Crystal & Space group & Case & experiment & Functional & Volume [Å³ per atom] \\
\hline
Mo$_{10}$CuAgAl$_4$ & No. 121 & - & - & DFT (PBEsol) & 14.9 \\
Ti$_2$W$_3$Sn & No. 65 & - & - & DFT (r2SCAN) & 16.6 \\
VRh & No. 65 & [001] axis strained uniaxially by +1.6% & unstrained VRh (P4/mmm): volume 13.58 Å³/atom (diffraction) & DFT (PBEsol) & 13.2 \\
AgAuS & P21/m & +2% biaxial strain in the (100) plane & - & SevenNet-l3i5+D3(BJ) (machine-learned potential) & 22.2 \\
copper magnesium tin sulfide (Cu$_2$MgSnS$_4$) & No. 121 & - & - & DFT (r2SCAN) & 20.6 \\
TaCrPt$_6$ & No. 123 & - & - & DFT (r2SCAN) & 15.3 \\
CsTlPbF4 & I4mm & - & - & DFT (r2SCAN) & 23.6 \\
ordered In$_{0.75}$Al$_{0.25}$P & No. 215 & - & - & DFT (r2SCAN) & 24.3 \\